Task: estimate the GGA-PBE result for ThRu2 in Fd-3m.
Answer: total magnetic moment per atom 0.0 Bohr magnetons per atom

Q: What does r²SCAN give for a 2D sheet of diantimony tritelluride (Sb$_{2}$Te$_{3}$)?
A: The calculated minimum direct band gap is 0.948 eV.

Q: What does r2SCAN+rVV10 give for LaErCl$_{6}$ in P$\bar{3}$, No. 147?
A: The formation energy from the elements is -2.8 eV atom⁻¹.

Q: What does r2SCAN+rVV10 give for silicon diphosphide (SiP$_{2}$) in P2, No. 3?
A: The total magnetic moment per atom is 0.0 Bohr magnetons per atom.

Q: What does GGA-PBEsol give for BaIr$_{2}$P$_{2}$ in I4/mmm, No. 139?
A: The mean atomic volume is 19 Å³/atom.
In experiments on BaIr2P2 (I4/mmm), the volume is 19.58 Å³/atom (diffraction).

Task: estimate the GFN1-xTB (tight binding) result for tungsten triselenide (WSe$_{3}$) in P6/mmm, No. 191.
Answer: calculated band gap E$_{g}$ 0.0 eV

Q: What does r2SCAN+rVV10 give for PbAl$_{2}$GeO$_{6}$ in R$\bar{3}$, No. 148?
A: The total magnetic moment per atom is 0.0 Bohr magnetons per atom.

Task: estimate the r²SCAN result for La$_{3}$H$_{2}$S$_{2}$ in R$\bar{3}$m, No. 166.
Answer: total magnetic moment per atom 0.0 Bohr magnetons per atom

Q: What does r²SCAN give for MnFeSb in F$\bar{4}$3m, No. 216?
A: The total magnetic moment per atom is 0.7 Bohr magnetons per atom.

Q: What does r2SCAN+rVV10 with independent particles and HSE06's gap, where absorption reaches 1 per μm give for InGaS2 in R3m?
A: The photon energy at which the absorption coefficient reaches 1 μm⁻¹ is 1.99 eV.

Task: estimate the GGA-PBEsol result for Zr$_{2}$TaC$_{3}$ in P$\bar{3}$m1, No. 164.
Answer: c-axis resistivity–mean free path product 12.43 10⁻¹⁶ Ω m²

Task: estimate the PBEsol against the same mixture result for Li$_{6}$PbSi in P4/mmm, No. 123 (compare: mixture).
Answer: ΔE vs. competing-phase mixture (PBEsol) 34 meV per atom

Q: What does r²SCAN give for Zr$_{3}$Ir in I$\bar{4}$2m, No. 121?
A: The ρ is 9.30 g/cm^3, the decomposition energy (negative if stable) is 1 meV per atom, the crystal binding energy relative to isolated atoms is 6.62 eV atom⁻¹ and the electronic DOS g(E$_{F}$) is 1.00 per eV per atom.

Q: What does GGA-PBEsol give for HfIr3B4 in P63/m?
A: The mean atomic volume is 11 Å³/atom.
In experiments on it, the volume is 10.75 Å³/atom (diffraction).

Task: estimate the r2SCAN, for the best-conducting or the mean polarisation result for Mg$_{5}$Ga$_{3}$Sn in Amm2, No. 38.
Answer: lowest plasmon energy ħω_p (highest-conductivity or averaged polarization) 13.04 eV

Task: estimate the r2SCAN+rVV10 result for HfCuGeAs in P4/nmm, No. 129.
Answer: formation energy from the elements -0.6 eV atom⁻¹

Q: What does r²SCAN give for HfCu$_{2}$Ga$_{5}$ in I4/mmm, No. 139?
A: The ρ is 9.05 g/cm^3, the decomposition energy (negative if stable) is 73 meV per atom, the crystal binding energy relative to isolated atoms is 3.73 eV atom⁻¹ and the electronic DOS g(E$_{F}$) is 0.26 per eV per atom.

Task: estimate the PBEsol with the coupling to phonons result for Li2Zr2P3 in R-3m.
Answer: linear specific heat coefficient 5.54 mJ/(mol K²)

Q: What does r2SCAN+rVV10 give for NbRh in P4/mmm?
A: The ρ is 10.49 g/cm^3, the decomposition energy (negative if stable) is 0 meV per atom, the crystal binding energy relative to isolated atoms is 6.75 eV atom⁻¹ and the electronic DOS g(E$_{F}$) is 0.78 per eV per atom.

Task: estimate the GGA-PBE result for Nb$_{5}$CoRh$_{2}$ in P$\bar{4}$m2, No. 115.
Answer: mean atomic volume 16 Å³/atom

Task: estimate the HSE result for LuBiWO$_{6}$ in C2/m, No. 12.
Answer: calculated minimum vertical gap between the valence and conduction bands 3.67 eV, ρ 9.19 g/cm^3 and decomposition energy (negative if stable) 42 meV per atom

Task: estimate the optB86b-vdW result for YTiGe$_{3}$ in P6$_{3}$/mmc, No. 194.
Answer: total magnetic moment per atom 0.0 Bohr magnetons per atom

Q: What does r2SCAN, for one domain at 0 K give for CuSc$_{3}$SiS$_{7}$ in P6$_{3}$, No. 173?
A: The magnitude of the longitudinal piezoelectric coefficient d$_{33}$ along c is 16.0 pC/N.

Task: estimate the r²SCAN result for LuPd2Cd in Fm-3m.
Answer: width of the hyperbolic energy window 0.00 eV, C* value in CIELAB colour space 21, CIELAB lightness 77, a* value 1, b* (yellowness/blueness) 21 and minimum plasma energy over polarizations 7.01 eV